- EuB6 (CaB6 type, Pm-3m, Z = 1, varies with boron content): cell volume V (experimental) 73 Å³
- CaTi4(FeO4)3 (Im-3, Z = 2, powder diffraction): cell volume V (experimental) 416 Å³
- ThC (NaCl type, Fm-3m, 8 atoms per cell): cell volume V (experimental) 153 Å³
- H6C3O (P-1, 40 atoms per cell, 150 K, diffraction): cell volume V (experimental) 354 Å³
- V2Ni3O8 (Cmce, 52 atoms per cell, diffraction): cell volume V (experimental) 556 Å³
- CsCN3O6 (P21/c, Z = 4, 163 K, diffraction): cell volume V (experimental) 632 Å³
- H8C6NClO2 (P-1, 36 atoms per cell, 200 K, diffraction): cell volume V (experimental) 348 Å³
- Mg2Si (Fm-3m, 12 atoms per cell, X-ray powder diffraction): cell volume V (experimental) 256 Å³
- Ge (Ia-3, 16 atoms per cell): cell volume V (experimental) 333 Å³
- DyCu2Ge2 (CeAl2Ga2 type, I4/mmm, Z = 2): cell volume V (experimental) 167 Å³
- BaFI (E0_1 type, P4/nmm, Z = 2): cell volume V (experimental) 173 Å³
- Ba2Co2ClF7 (P21/m, Z = 2, diffraction): cell volume V (experimental) 381 Å³
- C5H5MnN3O6 (R-3c, hexagonal axes, 120 atoms per cell, 298 K, diffraction): cell volume V (experimental) 1400 Å³
- Fe3Al (D0_3, Fm-3m, 16 atoms per cell): cell volume V (experimental) 194 Å³
- Ca3FeRhO6 (R-3c, hexagonal axes, Z = 6, 298 K, powder X-ray diffraction): cell volume V (experimental) 790 Å³
- MgAu (Pm-3m, Z = 1, diffraction): cell volume V (experimental) 35 Å³
- RbLaS2 (R-3m, hexagonal axes, Z = 3, 293 K, diffraction): cell volume V (experimental) 366 Å³
- MgIn2O4 (spinel, Fd-3m, 56 atoms per cell, inverse spinel): cell volume V (experimental) 684 Å³
- NdAlGe (LaPtSi-type tetragonal, I41md, 12 atoms per cell, 300 K, powder XRD): cell volume V (experimental) 263 Å³
- AgSbTe2 (R-3m, hexagonal axes, Z = 3, neutron powder diffraction): cell volume V (experimental) 337 Å³
- Lu2Ti2O7 (Fd-3m, 88 atoms per cell): cell volume V (experimental) 1000 Å³
- Cs2NaScI6 (Fm-3m, 40 atoms per cell, single crystal, 298 K, single-crystal X-ray diffraction): cell volume V (experimental) 1690 Å³
- HgS (zinc blende, F-43m, Z = 4): cell volume V (experimental) 201 Å³
- NiO (rock-salt, Fm-3m, 8 atoms per cell): cell volume V (experimental) 73 Å³